Compound	Symmetry	Case	Method	Remark	Result	measured
Mg7Au2Ga	P3m1	-	r2SCAN	-	volume-normalised absorption cross-section of a small spherical particle in water over 400–700 nm 13 μm²/μm³; volume-normalised absorption cross-section of a small spherical particle in water over 700–1350 nm 5.2 μm²/μm³	-
Sr2Zn5Sn3	P4mm	-	r2SCAN	-	density of states at the Fermi energy 0.25 per eV per atom	-
amorphous SrZrO3 on 4H-SiC	-	-	r2SCAN with hybrid band edges	a learned potential made the glass	VBO (hole barrier) 2.76 eV	-
Tb3WO6(BO3)	P63	at 600 kelvin	r2SCAN	-	median mean free path of heat carriers 12 nm; median velocity of the phonons responsible for heat conduction 2.7 km s⁻¹; median lifetime of heat-carrying phonons 4.0 ps	-
CsCl-type nickel monoaluminide (111)	-	Al termination above Ni and, on the other side, Ni termination above Al	r2SCAN	-	mean surface energy γ 2.25 J m-2; isotropic part of the mean tensile surface stress 2.3 N/m	-
KAu2PSe4	I222	at 4.5 GPa	SevenNet-l3i5 (machine-learned potential)	doubtful: it relaxed to a cell whose proportions differ from the given one's by over 8%	lowest ω_opt(Γ) (< 0 if imaginary) -34.88 cm⁻¹	-
AmO2(H2AsO4)2·H2O	C2/c	-	r2SCAN+rVV10	-	per-atom electron population of the occupied Am(6d) states 1.5; occupied Am 6d band centre relative to the VBM -3.35 eV; per-atom electron population of the occupied Am(5f) states 5.9; occupied Am 5f band centre relative to the VBM -1.39 eV; per-atom electron population of the occupied H(1s) states 0.3; occupied H 1s band centre relative to the VBM -6.36 eV	-
Cd3Ga2Si2As2P2S4	Pc	-	r2SCAN	-	E_f -0.56 eV per atom	-
Ba2CaCdTi2Se8	Pm	-	HSE06	doubtful: it includes the strain energy of another functional's geometry	mixing enthalpy with respect to P21/m BaCdTiSe4 and P21/m BaCaTiSe4 20.76 meV atom⁻¹	-
SbSeCl	P21/m	2D sheet, 1-layer-thick film	rVV10	-	energy of cleavage 0.31 J m-2	-
AgSn2InTe4	P2/m	+3% biaxial strain in (100), no Poisson relaxation	HSE06	-	mean density of states in a window of roughly ±0.2 eV centred on E_F 0.328 states/eV per atom	-
CaRh3C	Pm-3m	-	r2SCAN	-	magnetic moment per atom 0.07 μB per atom	-
BaCdPF	P4/nmm	-	HSE06	-	calculated smallest direct gap 1.86 eV; calculated E_g^SOC 1.83 eV	-
scheelite-type SrMoO4	I41/a	La on Sr's site	r2SCAN with HSE06 band edges	further charges may be stable	unpaired-electron count n_unp at a net charge of +1 0.00; unpaired-electron count n_unp at a net charge of 0 1	-
MnPtAsO6	C2/c	at 300 K	r2SCAN+U	-	median heat-carrier speed in the most thermally conductive direction 2.9 km s⁻¹; τ_median of heat carriers along the axis of largest κ 14 ps	-
ordered Hg0.5Zn0.5S	Cm	La substitutional on Hg (LaHg), Wyckoff position 2a at (0.24, 0, 0.73), chemical potentials most favourable to the defect	r2SCAN with HSE06 band edges	-	energy of formation for net charge +1 with the electron chemical potential at the VBM 0.32 eV; energy of formation for net charge 0 with the electron chemical potential at the VBM 1.83 eV	-
hexagonal GST124	-	temperature: 600, bands: hse06, doping: 19	Boltzmann transport at a constant relaxation time (r2SCAN's bands fitted to HSE06's, with spin-orbit coupling)	-	Seebeck coefficient at 600 K and an electron concentration of 10¹⁹ cm⁻³ in the constant relaxation time approximation -255 μV/K; transport effective mass at an electron density of 10¹⁹ cm⁻³ and 600 K 0.24 mₑ; complexity factor at 600 K under 10¹⁹ cm⁻³ electron doping 2.1; (S²σ)_max for electron doping (CRTA, τ = 10 fs, T = 600 K) 75.3 μW/(cm K²); best-axis power factor S²σ at optimal electron doping at 600 K for a relaxation time of 10 fs 82.0 μW/(cm K²); thermoelectric power factor (PF) anisotropy ratio, best/worst axis, with electron doping optimized for the best axis (T = 600 K) 1.1	-
MnFe2Te3	P21/m	-	r2SCAN+rVV10	-	per-atom electron population of the occupied Te(5p) states 4.6; occupied Te 5p band centre relative to E_F -3.22 eV	-
KBa2HfTe5	Cmcm	-	r2SCAN+rVV10, for the best-conducting or the mean polarisation	-	interband onset energy (interband ε₂ = 1, best-conducting or average polarisation) 0.48 eV; lowest plasmon energy for the electric field along the most conductive direction or averaged over directions 1.81 eV	-
BaCuBS3	C2/m	-	r2SCAN	-	CBM effective mass 0.62 mₑ	-
Ba2GeTe5	Cm	-	r2SCAN+rVV10	-	E_above_hull 90 meV atom⁻¹; cohesion energy 3.66 eV per atom; calculated density 5.41 g cm⁻³; formation energy E_f calculated with spin–orbit coupling (SOC) -1.029 eV per atom	Ba2GeTe5 (orthorhombic): density 5.863 g/cm³ (single crystal, X-ray density)
MnRhAgSn	F-43m	-	BLYP	-	mean density of states in a window of roughly ±0.2 eV centred on E_F 0.605 states/eV per atom; average band velocity magnitude at E_F 5.131 10⁵ m/s; spin polarization near E_F -17.58 %; largest local spin magnetic moment μ_spin 3.795 μ_B	-
molybdenum mononitride	Pnma	-	LDA	-	mean density of states in a window of roughly ±0.2 eV centred on E_F 0.397 states/eV per atom	-
Sn4TeS3	Pm-3m	-	r2SCAN+rVV10	-	magnetic moment per atom 0.00 μB per atom	-
TiMnIrSn	F-43m	at 300 kelvin	r2SCAN	-	cubic anharmonicity of the forces at classical thermal amplitudes as a percentage of the harmonic term 19; 100 × τ_4ph⁻¹/τ_total⁻¹ for heat-carrying modes 8; off-diagonal contribution to lattice thermal conductivity in percent 9	-
CrNiIr2	Pmmm	-	r2SCAN	-	G-modulus 149 GPa; Young modulus 374 GPa; Poisson's ratio 0.25; calculated density 15.9 g cm⁻³; bulk modulus 253 GPa; universal elastic anisotropy (A_U) 0.54	-
SrGe4O9 (10-10)	P321	GeO (out of GeO2) termination above O (out of GeO2) and O	r2SCAN	-	position of filled surface states above the valence band edge 1.14 eV; average surface stress (f_xx + f_yy)/2 (positive in tension) 1.3 N/m	-
NiFe2Br6Cl2	P-3	-	r2SCAN+U+rVV10	-	area-normalized exfoliation energy 11.8 meV/Å^2; energy cost per atom of exfoliating a layer 39 meV atom⁻¹; monolayer ionization energy 7.90 eV; single-layer electron affinity 5.95 eV	-
Ba2YInSe5	Cmc21	-	GW (G0W0@r2SCAN)	-	calculated smallest direct gap 2.52 eV; renormalisation factor Z at the valence-band maximum 0.77; QP renormalization factor Z_CBM 0.80; calculated E_g^SOC 2.42 eV; calculated smallest same-k valence-to-conduction gap with SOC 2.42 eV	band gap 2.31 eV (powder, diffuse reflectance)
CaMg6Y2 (11-20)	P6/mmm	d_slab = 13.5 Å	r2SCAN+rVV10	doubtful: it includes the strain energy of another functional's geometry	surface energy per unit area 1.02 J m-2	-
Ca3MnN3	P63/m	-	r2SCAN+U and HSE06	-	high-frequency dielectric constant 6.02; vibrational part of the static dielectric constant 9.16; refraction index 2.45; linear birefringence 0.270; below-gap reflectance 0.177; electronic polarizability 16.6 Å³ per formula unit	-
film of CuSe2 on 4H-SiC(000-1)	-	-	r2SCAN with HSE06 band edges	this method failed its lab check	electron barrier height 2.01 eV; hole barrier height 1.13 eV	-